* trigonal MnGeTeO6 (P-31c, trigonal): r2SCAN+U frequency of the highest phonon mode 737 1/cm, mean phonon frequency 406 1/cm, θD (from mean phonon frequency) 779 K, max. phononic bandgap width 28 1/cm, zero-point energy 75.5 meV per atom, specific isochoric heat capacity cv at T = 298 K 0.458 J/g·K
* hexagonal calcium iridium oxide (Ca5Ir3O12) (P-62m, hexagonal), temperature: 600 K: r2SCAN (remark: metallic, and in good metals electrons carry most of the heat; the lattice part leaves out scattering by electrons, so may be too high) lattice heat conductivity 5.2 W/mK, monoisotopic lattice thermal conductivity 5.2 W/mK, phonon thermal conductivity κph in grains of size 100 nm 4.3 W/mK, lattice thermal diffusivity 1.7 mm²/s, constant-volume volumetric heat capacity ρc_v 3.16 MJ/(m³ K), mode-heat-capacity-weighted average anharmonic linewidth as a percentage of frequency 2.9
* monoclinic sodium copper antimonide (Na2CuSb2) (C2/m, monoclinic): r2SCAN+rVV10 perceptual lightness L* 66, CIE 1976 a* coordinate 5, CIELAB b* -6, CIELAB chroma C* 8
* monoclinic strontium silver tantalum oxide (Sr2AgTaO6) (P21/m, monoclinic): G0W0 with the Wannier-Mott model (from r2SCAN) (remark: estimated for the indirect exciton, with the direct one at 1.31 eV, and with the binding by the Wannier-Mott model) calculated optical band gap (G0W0-BSE) 1.14 eV
* La3Ga2 (C2/c): r2SCAN plasma energy ħω_p 1.98 eV, rms band velocity at the Fermi level 2.81 ×10⁵ m/s, ρλ 37.9 ×10⁻¹⁶ Ω m², smallest principal plasma frequency 1.53 eV, highest plasma frequency ωp in any direction 2.47 eV, resistivity × MFP along the best axis 26.1 ×10⁻¹⁶ Ω m²
* BaZr0.5Sn0.5O3/SrZr0.75Hf0.25O3 heterostructure, strained to LaInO3 (001): a dielectric-dependent hybrid+SOC valence-band offset (BaZr0.5Sn0.5O3 minus SrZr0.75Hf0.25O3) 0.010 eV, calculated energy gap of BaZr0.5Sn0.5O3 6.595 eV, calculated energy gap of SrZr0.75Hf0.25O3 6.009 eV
* triclinic C6H6BrCdNO3 (P-1, triclinic): r2SCAN+rVV10 volume 11.8 A^3/atom [measured: volume 12.29 Å³/atom (296 K, diffraction)]
* AgFe3(SO4)2(OH)6 (R-3m): r2SCAN+U Ag 4d electron count per atom (filled states) 10, centre of gravity of the occupied Ag 4d states with respect to the top of the valence band -0.68 eV, Fe 3d electron count per atom (filled states) 5.6, centre of gravity of the occupied Fe 3d states with respect to the top of the valence band -6.12 eV, H 1s electron count per atom (filled states) 0.3, centre of gravity of the occupied H 1s states with respect to the top of the valence band -6.32 eV
* SrLaO (C2/m), (20-1) surface, ending in O over SrLa: r2SCAN+rVV10 workfunction 2.62 eV
* orthorhombic W-Mn compound WMn3 (Cmcm, orthorhombic): r2SCAN enthalpy of formation 0.18 eV/atom
* weberite-type La3TaO7 (Cmcm, orthorhombic), electrons: r2SCAN+SOC Seebeck coefficient α for a doping density of 1e+18/cm³ at room temperature -679 μV K⁻¹, Seebeck coefficient α for a doping density of 1e+19/cm³ at room temperature -481 μV K⁻¹, Seebeck coefficient α for a doping density of 1e+20/cm³ at room temperature -282 μV K⁻¹, Seebeck coefficient α for a doping density of 1e+21/cm³ at room temperature -87 μV K⁻¹
* K2ReH9 (P-62m), on the r2SCAN structure: G0W0 from r2SCAN calculated lowest direct bandgap 8.05 eV
* monoclinic magnesium titanium oxide (Mg2Ti3O8) (C2/m, monoclinic): r2SCAN (remark: without LO-TO splitting) maximum zone-center phonon frequency (no LO-TO splitting) 708 1/cm
* La2Rh4PtAs3 (P-4m2): r2SCAN N_5d(EF) of La in states/(eV·La atom) 0.36, N_4f(EF) of La in states/(eV·La atom) 0.080, N_4d(EF) of Rh in states/(eV·Rh atom) 0.39, N_5d(EF) of Pt in states/(eV·Pt atom) 0.42, N_4s(EF) of As in states/(eV·As atom) 0.024, N_4p(EF) of As in states/(eV·As atom) 0.32
* monoclinic Pd-Pt-Ag compound Pd4PtAg3 (C2/m, monoclinic): r2SCAN enthalpy of formation -0.04 eV/atom
* orthorhombic strontium magnesium silicide (SrMgSi) (Pnma, orthorhombic): r2SCAN+SOC (remark: The undoped crystal's own electrons and holes change the coefficient by 10 μV/K or more up to 10¹⁸ per cm³ at 300 K, up to 10¹⁹ at 600 K and up to 10²⁰ at 900 K, and the second set's often at heavier doping and lower temperature too. Those values, of which some even have their sign reversed, hang on the gap, and on giving electrons and holes the same relaxation time. r2SCAN usually makes a gap too narrow. HSE06 gives these bands a gap of 0.35 eV) intrinsic Seebeck coefficient along the c axis at room temperature 162 μV K⁻¹, intrinsic Seebeck coefficient along the c axis at 600 K 112 μV K⁻¹, intrinsic Seebeck coefficient along the c axis at 900 K 88 μV K⁻¹